Calculated properties

crystal & symmetry & system & measured & method & remark & result \\
\hline
rock-salt InN & Fm-3m & -1.5% uniaxial strain along [110] & unstrained InN (P63mc): volume 15.39 Å³/atom (diffraction) & SevenNet-l3i5 (machine-learned potential) & - & mean atomic volume 13.0 A^3/atom \\
orthorhombic Er$_3$Ga$_5$ & Pnma, No. 62 & - & - & r²SCAN & - & PDOS(E$_F$) of erbium 5d orbitals per eV per atom of Er 0.62; PDOS(E$_F$) of gallium 4s orbitals per eV per atom of Ga 0.026; PDOS(E$_F$) of gallium 4p orbitals per eV per atom of Ga 0.30 \\
two-layer pseudowollastonite (monocalcium silicate) & C2/c, No. 15 & N on the O site, Wyckoff position 8f (0.11, 0.31, 0.75) & - & r2SCAN with HSE06 band edges & further charges may be stable & unpaired-electron count n$_{unp}$ at a net charge of 0 1; unpaired-electron count n$_{unp}$ at a net charge of -1 0.00 \\
trigonal SnZnS$_2$ & P3m1, No. 156 & - & - & BEEF-vdW & - & mean atomic volume 26.4 A^3/atom \\
monoclinic In$_2$GeS$_4$ & C2/m, No. 12 & (201) surface plane, outermost layer S, subsurface S and In & - & r²SCAN & - & outward displacement of the outermost S atoms relative to the slab centre -0.03 angstrom \\
orthorhombic Ti$_3$GeO$_8$ & C222, No. 21 & Cl on the O site, 8l site at (0.25, 0.46, 0.75) & - & r2SCAN with HSE06 band edges & further charges may be stable & unpaired-electron count n$_{unp}$ at a net charge of +1 0.00; unpaired-electron count n$_{unp}$ at a net charge of 0 1 \\
trigonal InTiIrO$_5$ & P3m1, No. 156 & - & - & r2SCAN+U & the magnetic order is undecided & magnetic moment 0.04 Bohr magnetons per atom \\
rhombohedral LiMgHf$_2$Ir$_2$AlSn & R3m, No. 160 & (01$\bar{1}$8) surface plane & - & r²SCAN & may be polar & γ$_{surf}$ 1.73 J/m^2 \\
triclinic (NH$_4$)$_2$Ni(H$_2$P$_2$O$_7$)$_2$·2H$_2$O & P$\bar{1}$, No. 2 & - & - & r2SCAN+U+rVV10 & - & average spin moment m$_s$ per Ni site including the moments it induces 2 Bohr magnetons \\
CaZn(SO4)2 & C2/m & electrons & - & r2SCAN + spin-orbit coupling & - & thermopower S with 1e+18 carriers/cm³ at 300 K -416 uV/K; thermopower S with 1e+19 carriers/cm³ at 300 K -225 uV/K; thermopower S with 1e+20 carriers/cm³ at 300 K -75 uV/K \\
orthorhombic V$_3$Cr$_2$Ru$_3$ & Immm, No. 71 & - & - & r²SCAN & - & density of states at the Fermi energy 0.76 per eV per atom \\
tetragonal ZrNbGe & I4/mmm, No. 139 & - & - & r²SCAN & - & misfit strain for the best symmetry-preserving match to diamond(001) 7.9 %; area of the smallest commensurate cell on diamond(001) with at most 2% strain 120 Å²; misfit strain ε on the diamond(001) substrate (optimal simple match with symmetry preserved) 7.9 %; lattice-mismatch strain for the best simple fit to a diamond(001) substrate 7.9 % \\
Sr4TeSe3 & Pmmm & - & - & r2SCAN+D3(BJ) & - & softest optical mode frequency at q = 0 (negative if unstable) 60.28 cm^-1; average high-frequency dielectric constant 4.910; isotropically averaged refractive index n(λ → ∞) 2.216 \\
monoclinic Ti$_4$Nb$_4$Mo$_3$ & C2/m, No. 12 & - & - & r²SCAN & metallic, and in good metals electrons carry most of the heat & bulk/shear modulus ratio 4.18; compressional wave velocity 5.38 km s⁻¹; v$_t$ 2.29 km s⁻¹; average acoustic velocity 2.59 km s⁻¹; Θ$_D$ 300 K; amorphous limit of the lattice thermal conductivity 0.84 W/m·K \\
monoclinic InGa$_3$Te$_2$Se$_2$ & Cm, No. 8 & uniaxial [010] strain of -2% & - & PET-OMat-S+D3(BJ) (machine-learned potential) & - & mean atomic volume 28.2 A^3/atom \\
rhombohedral CdFeSn(PO$_4$)$_3$ & R3c, No. 161 & - & - & r2SCAN+U & - & 4d-projected electron count per Cd site in the occupied bands 10; occupied Cd 4d band centre relative to the VBM -6.39 eV; 3d-projected electron count per Fe site in the occupied bands 5.6; occupied Fe 3d band centre relative to the VBM -5.66 eV; 5s-projected electron count per Sn site in the occupied bands 0.6; occupied Sn 5s band centre relative to the VBM -8.59 eV \\
orthorhombic Y$_5$Rh$_6$In & Immm, No. 71 & - & - & r²SCAN & - & dip position in the reflection spectrum 450 nm; reflectivity at the bottom of the spectral dip 34 % \\
PtSnS & Pca21 & Sn 3d core level, reference: white tin, in space group 141 & - & r²SCAN & - & electron binding energy with the valence band edge E$_v$ taken as zero 484.88 eV; XPS chemical shift -0.02 eV; ΔBE (initial-state contribution) -0.58 eV; screening contribution to the core-level shift 0.56 eV \\
orthorhombic HgCd$_2$S$_3$ & Cmc2$_1$, No. 36 & - & - & r2SCAN + spin-orbit coupling & The undoped crystal's own electrons and holes change the coefficient by 10 μV/K or more up to 10¹⁸ per cm³ at 900 K, and the second set's often at heavier doping and lower temperature too. Those values hang on the gap, and on giving electrons and holes the same relaxation time. r2SCAN usually makes a gap too narrow. HSE06 gives these bands a gap of 1.60 eV & intrinsic S at T = 600 K (DOS scattering model) -835 uV/K; intrinsic S at T = 900 K (DOS scattering model) -545 uV/K \\
AuSbTe & C2/c & electrons & - & HSE06 + spin-orbit coupling & - & thermopower S with 1e+18 carriers/cm³ at 600 K -135 uV/K; thermopower S with 1e+19 carriers/cm³ at 600 K -332 uV/K; thermopower S with 1e+20 carriers/cm³ at 600 K -194 uV/K; thermopower S with 1e+21 carriers/cm³ at 600 K -58 uV/K \\
monoclinic Mg$_8$RuGa$_2$ & C2/m, No. 12 & - & - & r²SCAN & - & G-modulus 28.5 GPa; modulus of elasticity 72.1 GPa; Poisson's ratio ν 0.27; crystal density 3.38 g/cm³; K 51.0 GPa \\
trigonal CsAgNiCl$_6$ & P312, No. 149 & - & - & r2SCAN+U+rVV10 & - & E_above_hull 113 meV per atom; crystal density 3.15 g/cm³ \\
monoclinic Ba$_2$Mn(BO$_3$)$_2$ & C2/m, No. 12 & - & - & r2SCAN+U shifted to the HSE06 gap & - & long-wavelength limit of the optical refractive index n$_∞$ 1.82; clamped-ion dielectric permittivity ε(∞) 3.30; real part of the complex refractive index at 589 nm 1.84; birefringence in the long-wavelength limit 0.079; optical birefringence at 589 nm 0.083; ν$_d$ 52 \\
gamma-Ir$_2$Zn$_{11}$ & - & - & - & r²SCAN & - & bulk modulus 123 GPa \\
orthorhombic CaIrZnIn & Cmc2$_1$, No. 36 & - & - & r²SCAN & - & average atomic basin volume of calcium from Bader analysis 13.9 Å3; average atomic basin volume of iridium from Bader analysis 27.1 Å3; average atomic basin volume of zinc from Bader analysis 17.7 Å3; average atomic basin volume of indium from Bader analysis 23.7 Å3 \\
orthorhombic Sr$_3$CaSb$_2$ & Ibam, No. 72 & - & - & r2SCAN+rVV10 & - & formation energy per atom -1.03 eV atom⁻¹ \\
rhombohedral In$_3$GaAlSb$_5$ & R3m, No. 160 & shear strain of +1.5% between the [0001] and [1$\bar{1}$00] directions & - & optB86b-vdW & - & calculated bandgap 0.00 eV \\
tetragonal hafnium germanate & I$\bar{4}$, No. 82 & - & - & r²SCAN & - & formation energy per atom -2.77 eV atom⁻¹ \\
cubic TiFe$_4$Pd & F$\bar{4}$3m, No. 216 & - & - & r²SCAN & metallic, and in good metals electrons carry most of the heat & bulk/shear modulus ratio 2.03; compressional wave velocity 5.75 km s⁻¹; v$_t$ 3.14 km s⁻¹; average acoustic velocity 3.50 km s⁻¹; Θ$_D$ 442 K; amorphous limit of the lattice thermal conductivity 1.2 W/m·K \\
monoclinic HfTi$_3$Bi & C2/m, No. 12 & - & - & r²SCAN & - & 6p-projected electron count per Bi site in the occupied bands 3.8; DOS-weighted average of E − E$_F$ over occupied Bi 6p states -3.37 eV \\
monoclinic Ba$_8$Rh$_2$N & C2/m, No. 12 & - & - & r2SCAN+rVV10 & - & bulk layer spacing d 7.30 angstrom; nearest atom-pair distance across the interlayer gap 4.20 angstrom \\
rhombohedral KTl$_2$SbI$_6$ & R3, No. 146 & - & - & r2SCAN+rVV10 & - & absolute value of the nuclear quadrupole coupling constant of antimony 4.43 MHz; highest nuclear quadrupole resonance frequency of antimony 1.33 MHz \\